Calculated properties

| Formula | Symmetry | Method | Band gap by PBE0 [eV] | expt. |
|---|---|---|---|---|
| hexagonal LiCdBO₃ | - | PBE0 | 4.63 | - |
| CoSO4 | Cmcm | PBE0 | 5.67 | - |
| ZnPt(CN)₄ | Cccm, #66 | PBE0 | 4.49 | - |
| α-Al₂O₃ | - | PBE0 | 8.91 | band gap 9.0 eV |
| CsTlC₄O₄ | Cm, #8 | PBE0 | 4.38 | - |
| BaSiN₂ | C2/c, #15 | PBE0 | 4.05 | BaSiN2 (Cmce): band gap 4.1 eV (powder, diffuse reflectance) |
| NaYS₂ | R3̄m, #166 | PBE0 | 3.97 | NaYS2 (R-3m): band gap 4.01 eV (doped, band edge in photoluminescence excitation) |
| LiAsO₂ | Iba2, #45 | PBE0 | 5.19 | - |